{"formula": "Ti2WCo3Ge3 (010)", "sg": "Amm2, No. 38", "case": "5.2 Å thick layer", "xc": "PBEsol+DMFT", "coefficient of the T-linear term in the electronic heat capacity [mJ/(mol K²)]": 47.763}
{"formula": "Ti2VMoSe8", "sg": "Cm", "xc": "PBEsol+DMFT", "coefficient of the T-linear term in the electronic heat capacity [mJ/(mol K²)]": 49.18}
{"formula": "TiRuO4 (001)", "sg": "P2_1/c, No. 14", "case": "4.9 Å thick layer", "xc": "PBEsol+DMFT", "coefficient of the T-linear term in the electronic heat capacity [mJ/(mol K²)]": 14.646}
{"formula": "HfWMn4", "sg": "F-43m, No. 216", "case": "under uniaxial strain of +4.5% in the [111] direction", "xc": "PBEsol+DMFT", "coefficient of the T-linear term in the electronic heat capacity [mJ/(mol K²)]": 41.760}
{"formula": "SrPd3Au2", "sg": "P6/mmm, No. 191", "xc": "PBEsol+DMFT", "coefficient of the T-linear term in the electronic heat capacity [mJ/(mol K²)]": 4.224}
{"formula": "NbRuCu (110)", "sg": "I4mm, No. 107", "case": "11.4 Å thick layer", "xc": "PBEsol+DMFT", "coefficient of the T-linear term in the electronic heat capacity [mJ/(mol K²)]": 5.457}
{"formula": "Zr2TiN", "sg": "Immm, No. 71", "xc": "PBEsol+DMFT", "coefficient of the T-linear term in the electronic heat capacity [mJ/(mol K²)]": 7.972}
{"formula": "Co2PtNi", "sg": "Amm2", "case": "-1.5% biaxial strain in the (100) plane", "xc": "PBEsol+DMFT", "coefficient of the T-linear term in the electronic heat capacity [mJ/(mol K²)]": 73.32}
{"formula": "HfCoGe2", "sg": "P4/nmm, No. 129", "xc": "PBEsol+DMFT", "coefficient of the T-linear term in the electronic heat capacity [mJ/(mol K²)]": 6.180}
{"formula": "MoVSe4", "sg": "P-6m2, No. 187", "case": "lattice fixed to that of MoVS4", "xc": "PBEsol+DMFT", "coefficient of the T-linear term in the electronic heat capacity [mJ/(mol K²)]": 12.564}
{"formula": "NiGe", "sg": "P4/nmm", "xc": "PBEsol+DMFT", "coefficient of the T-linear term in the electronic heat capacity [mJ/(mol K²)]": 1.672}
{"formula": "MoMnFeAl", "sg": "P4mm, No. 99", "xc": "PBEsol+DMFT", "coefficient of the T-linear term in the electronic heat capacity [mJ/(mol K²)]": 5.672}
{"formula": "Ta5Mo (010)", "sg": "Cmmm, No. 65", "case": "6.9 Å thick layer", "xc": "PBEsol+DMFT", "coefficient of the T-linear term in the electronic heat capacity [mJ/(mol K²)]": 18.732}
{"formula": "Cu2VTeS3", "sg": "Cm, No. 8", "case": "+0.75% biaxial strain parallel to (001)", "xc": "PBEsol+DMFT", "coefficient of the T-linear term in the electronic heat capacity [mJ/(mol K²)]": 11.403}
{"formula": "Rh3NiGa2", "sg": "P-3m1", "case": "-2% uniaxial strain along [1-100]", "xc": "PBEsol+DMFT", "coefficient of the T-linear term in the electronic heat capacity [mJ/(mol K²)]": 27.180}
{"formula": "VMo2", "sg": "Cmcm, No. 63", "xc": "PBEsol+DMFT", "coefficient of the T-linear term in the electronic heat capacity [mJ/(mol K²)]": 4.809}
{"formula": "PdAu3", "sg": "P6_3/mmc, No. 194", "xc": "PBEsol+DMFT", "coefficient of the T-linear term in the electronic heat capacity [mJ/(mol K²)]": 2.628}
{"formula": "Re2VS4Te2", "sg": "P3m1, No. 156", "xc": "PBEsol+DMFT", "coefficient of the T-linear term in the electronic heat capacity [mJ/(mol K²)]": 32.130}
{"formula": "kotulskite (PdTe)", "sg": "P6_3/mmc, No. 194", "case": "under uniaxial strain of -2.25% in the [0001] direction", "xc": "PBEsol+DMFT", "coefficient of the T-linear term in the electronic heat capacity [mJ/(mol K²)]": 2.722, "lab value": "PdTe (P63/mmc): Sommerfeld coefficient 6.3 mJ/(mol K²) (below 10 K, from the heat capacity, on a polycrystal)"}
{"formula": "tetragonal Sr3Ru2O7", "xc": "PBEsol+DMFT", "coefficient of the T-linear term in the electronic heat capacity [mJ/(mol K²)]": 58.44, "lab value": "Sr3Ru2O7 (Ccce): Sommerfeld coefficient 220 mJ/(mol K²) (specific heat)"}
{"formula": "Ta2CoAl3", "sg": "R-3m, No. 166", "xc": "PBEsol+DMFT", "coefficient of the T-linear term in the electronic heat capacity [mJ/(mol K²)]": 13.326}
{"formula": "CuClI", "sg": "P-1, No. 2", "case": "P-1 chemical order, 54% hetero-pairs", "xc": "PBEsol+DMFT", "coefficient of the T-linear term in the electronic heat capacity [mJ/(mol K²)]": 2.577}
{"formula": "TiS", "sg": "P-6m2, No. 187", "xc": "PBEsol+DMFT", "coefficient of the T-linear term in the electronic heat capacity [mJ/(mol K²)]": 0.880}
{"formula": "Hf8NiCo3", "sg": "P4/mmm, No. 123", "case": "+1.5% biaxial strain parallel to (001)", "xc": "PBEsol+DMFT", "coefficient of the T-linear term in the electronic heat capacity [mJ/(mol K²)]": 46.90}